First-principles data

| Compound | Symmetry | Case | Method | Remark | Result | observed |
|---|---|---|---|---|---|---|
| La2MgZnS5 | Cmc21 | - | r²SCAN | - | Cv(50 K) 53.1 J/(mol K); Cv(100 K) 126.9 J/(mol K); Cv(200 K) 189.0 J/(mol K); Cv(298 K) 207.0 J/(mol K); Cv(600 K) 219.6 J/(mol K); Cv(1000 K) 223.2 J/(mol K) | - |
| Au3In with Cu on 4 of 18 Au sites and Sn on 1 of 6 In sites | - | - | r²SCAN | - | relative formation volume ΔVf/V_elements -5.72 %; formation enthalpy -0.111 eV/atom; energy above competing phases 0.038 eV/atom | - |
| V2MoSe8 | Cmm2 | - | PBEsol+DMFT | - | γ 17.19 mJ/(mol K²) | - |
| Hf5MoSi4 | P4/m | - | r2SCAN, harmonic | - | ω_upper/ω_lower of the lowest phonon gap (r2SCAN, 1 if none) 1.16; r2SCAN ZPE 41.1 meV per atom; entropy of lattice vibrations at 298 K at the r2SCAN level 284 J/(mol K) | - |
| TiNbGaC | P-6m2 | - | PBEsol+DMFT | - | γ 3.104 mJ/(mol K²) | - |
| Ba2PdPt3 | R-3m | - | r²SCAN | - | E_hull 0.0 meV per atom; cohesive energy (E_coh) 5.03 eV per atom; Fermi-level density of states 0.30 per eV per atom; band-structure Sommerfeld coefficient γ_band 4.32 mJ/(mol K²); theoretical density 12.55 g cm⁻³; formation energy with SOC -0.784 eV per atom | - |
| ZrRuNiAl | F-43m | - | PBEsol+DMFT | - | γ 8.132 mJ/(mol K²) | - |
| BaMg2P2 | I4/mmm | - | GGA-PBEsol | - | lowest optical phonon frequency at Γ (imaginary shown as negative) 61.20 cm⁻¹; direction-averaged CLTE at 300 K 16.94 ppm/K; linear thermal expansion coefficient perpendicular to the c axis at 300 K 14.73 ppm/K; αc at 300 K 21.35 ppm/K; thermodynamic Grüneisen parameter γth at 300 K 1.512; Cp (300 K) 115.80 J/(mol K) | - |
| CaPtO3 | Cmcm | - | PET-OMAD-S (machine-learned potential) | - | lowest optical phonon frequency at Γ (imaginary shown as negative) 99.68 cm⁻¹; direction-averaged CLTE at 300 K 7.956 ppm/K; thermodynamic Grüneisen parameter γth at 300 K 1.332; Cp (300 K) 96.40 J/(mol K); entropy at 298.15 K 92.35 J/(mol K) | Grüneisen parameter 1.16 (291 K, expansion and compression by neutron powder diffraction) |
| amorphous La61Nb39 oxide | - | - | r2SCAN+rVV10 | a learned potential made the glass | S_vib(300 K) 2.80 k_B per atom; zero-point energy (ZPE) 59.8 meV per atom | - |
| LaRhAl4Si2 | P4/mmm | lattice parameters set to SrRhAl4Si2 values | PBEsol+DMFT | - | γ 5.480 mJ/(mol K²) | - |
| WMoPt3 | C2/m | - | r²SCAN | - | E_hull 93 meV per atom; cohesive energy (E_coh) 6.38 eV per atom; Fermi-level density of states 0.65 per eV per atom; band-structure Sommerfeld coefficient γ_band 7.70 mJ/(mol K²); theoretical density 18.79 g cm⁻³; formation energy with SOC -0.240 eV per atom | - |
| TaZn2Ga | P4/mmm | - | r²SCAN | - | E_hull 0.0 meV per atom; cohesive energy (E_coh) 3.62 eV per atom; Fermi-level density of states 0.18 per eV per atom; band-structure Sommerfeld coefficient γ_band 1.72 mJ/(mol K²); theoretical density 10.67 g cm⁻³; formation energy with SOC -0.185 eV per atom | - |
| BaAg2Al | R-3m | - | r²SCAN | - | E_hull 43 meV per atom; cohesive energy (E_coh) 3.10 eV per atom; Fermi-level density of states 0.50 per eV per atom; band-structure Sommerfeld coefficient γ_band 4.72 mJ/(mol K²); theoretical density 5.87 g cm⁻³ | - |
| Ni2In-type MnCoSi | - | - | r²SCAN | - | E_hull 90 meV per atom; cohesive energy (E_coh) 4.58 eV per atom; Fermi-level density of states 0.41 per eV per atom; band-structure Sommerfeld coefficient γ_band 2.88 mJ/(mol K²); theoretical density 6.77 g cm⁻³ | - |
| YCuMgSe3 | P2_1/m | - | r²SCAN | - | Cv(50 K) 50.4 J/(mol K); Cv(100 K) 103.8 J/(mol K); Cv(200 K) 135.0 J/(mol K); Cv(298 K) 142.8 J/(mol K); Cv(600 K) 148.2 J/(mol K); Cv(1000 K) 148.8 J/(mol K) | - |